First-principles data

compound  space group  system  method  result  observed
Cs3CrF5  P4/mmm, no. 123  -  r²SCAN+U  cell volume per atom 25.5 Å^3/atom  -
Na  P63/mmc  -  PBEsol  electronic DOS in a window of about ±0.2 eV centered on the Fermi energy 0.467 states/eV per atom; average electron speed at the Fermi level 10.51 10⁵ m/s; direction-averaged Drude plasma frequency 6.040 eV; in-plane Drude plasma frequency 6.038 eV; Drude ħω_p (c-axis component) 6.044 eV; direction-averaged resistivity scaling figure of merit (ρ0λ) 13.92 10⁻¹⁶ Ω m²  Na (Im-3m): plasma energy = 5.91 eV (from optical plasma edge, core polarisation neglected), plasma energy = 5.7 eV (Drude fit to optical data); Na (bcc, Im-3m): plasma energy = 5.71 eV (optical)
Na3Ca3AlP4  P63mc, no. 186  -  r2SCAN  mass density 2.21 g/cm3; energy above the convex hull of competing phases -36 meV/atom; crystal binding energy relative to isolated atoms 3.45 eV per atom  Na3Ca3AlP4 (phase not stated): density = 2.21 g/cm³ (200 K, hexagonal, X-ray density)
Mg5OsP2H6  R-3m  -  r2SCAN  calculated Eg 1.96 eV  -
CaTeBrF  P4/nmm, no. 129  -  r²SCAN+rVV10  transparency bandwidth above the lowest plasmon energy 0.00 eV; width of the hyperbolic energy window 0.97 eV; CIELAB chroma C*ab 10; color coordinate L* 58; a* (redness/greenness) -10; colour coordinate b* 1  -
ordered Ta0.5Nb0.5Mo  Fm-3m, no. 225  -  PBEsol  lattice parameter a 6.390 Å; mass density 11.86 g/cm3; average nearest-neighbor distance ⟨dNN⟩ 2.767 Å  -
BaYCuTe3  Cmcm, no. 63  -  HSE06  cell volume per atom 31.5 Å^3/atom  volume = 30.44 Å³/atom (diffraction)
Y2CoN3  Immm, no. 71  double counting: following, kelvin: 600  PBEsol+DMFT at 600 K, paramagnetic  DMFT bandgap Eg in the PM phase 0.0 eV; maximum persistent local moment μ_loc (one Cartesian component, paramagnetic DMFT) 1.6 μB; largest DMFT instantaneous on-site magnetic moment (z component) 2.00 μB  -
Mg(OH)2·H2O  P21, no. 4  -  r²SCAN+D3  calculated direct band gap 5.72 eV  -
Zn2AlSiP4  I-42m, no. 121  -  r2SCAN  cell volume per atom 19.5 Å^3/atom  -
SrGaCl3  R3c, no. 161  -  r²SCAN+rVV10  mass density 2.82 g/cm3; energy above the convex hull of competing phases 157 meV/atom; crystal binding energy relative to isolated atoms 3.77 eV per atom  -
BaSrO2  P-6m2  -  HSE06  calculated direct band gap 4.29 eV  -
Tm6Zn23  Fm-3m, no. 225  -  r2SCAN  compression modulus 90 GPa  -
Lu2YPt  Pnma  -  BEEF-vdW  formation energy -0.69 eV per atom  -
Pd2Pt4Si3  I-4m2, no. 119  -  PBE  mass density 12.62 g/cm3; energy above the convex hull of competing phases 16 meV/atom; crystal binding energy relative to isolated atoms 5.50 eV per atom; DOS(EF) 0.28 per eV per atom  -
potassium ferrate(V)  Fmm2, no. 42  -  r2SCAN  maximum local magnetic moment 2.06 μB; Js 0.00 T; energetic preference for ferromagnetism over the lowest-lying alternative ordering -6 meV per magnetic atom  -
Fe(OH)Cl  Cc  -  r²SCAN+U  net spin moment 0.00 μB per atom  -
γ-titanium monoaluminide  -  at 8 GPa  PBEsol  softest optical mode frequency at q = 0 (negative if unstable) 294.3 cm-1; phonon-limited in-plane resistivity ρab at 300 K 14.77 μΩ·cm; phonon-limited electrical resistivity ρc at 300 K 27.31 μΩ·cm; electron-phonon coupling constant λ 0.431; average distance an electron travels between collisions at 300 K 5.532 nm  TiAl (phase not stated) at ambient pressure: resistivity = 48.5 μΩ cm (fused sample)
wurtzite ZnS  P63mc  -0.75% biaxial strain in the (0001) plane  PBEsol  softest optical mode frequency at q = 0 (negative if unstable) 68.40 cm-1; mean κ_lat (T = 300 K) 43.67 W/mK; κL perpendicular to c at 300 K 43.15 W/mK; lattice thermal conductivity in the c direction at 300 K 44.71 W/mK; lattice thermal conductivity (κxx + κyy + κzz)/3 at 300 K with one isotope per element 50.22 W/mK  ZnS (cubic, F-43m): thermal conductivity = 27 W/(m K) (single crystal, undoped); unstrained ZnS (phase not stated): thermal conductivity = 27 W/(m K) (polycrystal, CVD, multispectral grade); unstrained ZnS (wurtzite, P63mc): thermal conductivity = 27 W/(m K) (in the basal plane)
GdHS  P63/mmc  -  r2SCAN  elastic shear modulus 70 GPa; Young modulus 168 GPa  -
YAlF6  Fm-3m, no. 225  -  r2SCAN  cell volume per atom 15.7 Å^3/atom  -
NaSrP  P-62m, no. 189  -  r²SCAN, static, by perturbation theory  static powder d_eff 11.95 pm/V; maximum static SHG coefficient for parallel polarizations 17.31 pm/V  -
Rb2NiAs2  Pnma, no. 62  -  HSE06  calculated Eg 1.70 eV  -
AuBiIn  F-43m, no. 216  -  PET-OMat-S (machine-learned potential)  softest optical mode frequency at q = 0 (negative if unstable) 77.72 cm-1  -
rock-salt ZrN  Fm-3m  +1.5% uniaxial strain along [110], other dimensions held  r2SCAN  electronic DOS in a window of about ±0.2 eV centered on the Fermi energy 0.330 states/eV per atom; average electron speed at the Fermi level 10.24 10⁵ m/s; direction-averaged Drude plasma frequency 8.774 eV; direction-averaged resistivity scaling figure of merit (ρ0λ) 6.781 10⁻¹⁶ Ω m²; ΔE vs. the undeformed cell 3.635 meV/atom; axial stress under uniaxial loading (tensile positive) 6.429 GPa  ZrN (Fm-3m): plasma energy = 8.07 eV (at room temperature, by spectroscopic ellipsometry, on an epitaxial film)
ZnGa2P4  P21, no. 4  -  r2SCAN  formation energy -0.40 eV per atom  -
AgCuMnTe2  Cc, no. 9  -  r²SCANh  mass density 5.91 g/cm3  -
CsCaH3  Pm-3m  -  PBE+D3(BJ)  cell volume per atom 19.2 Å^3/atom  -
NiAs-type SnCu  P63/mmc  -  PBEsol  resistivity ρ at 300 K 5.5 μΩ·cm  -
HfTa4As4  I4/m, no. 87  -  r2SCAN  mass density 11.69 g/cm3; energy above the convex hull of competing phases 138 meV/atom; crystal binding energy relative to isolated atoms 6.09 eV per atom; DOS(EF) 0.41 per eV per atom  -
LuAuO2  R-3m, no. 166  gap: HSE06, wavelength: 589, thickness: 500  an independent-particle absorption spectrum (r²SCAN+rVV10, shifted to HSE06's gap)  calculated blueshift of the optical absorption onset from the electronic band gap 0.00 eV; variation of the optical absorption onset with polarisation 0.05 eV; optical absorption coefficient α at 589 nm 0.00 per μm; theoretical maximum solar cell efficiency for a film 500 nm thick 1.4 %; refractive index n (λ = 589 nm) 2.46; birefringence value (Δn) at λ = 589 nm 0.257  -
K2NaAuO2  Ibam, no. 72  -  r²SCAN+rVV10  formation energy -1.13 eV per atom  -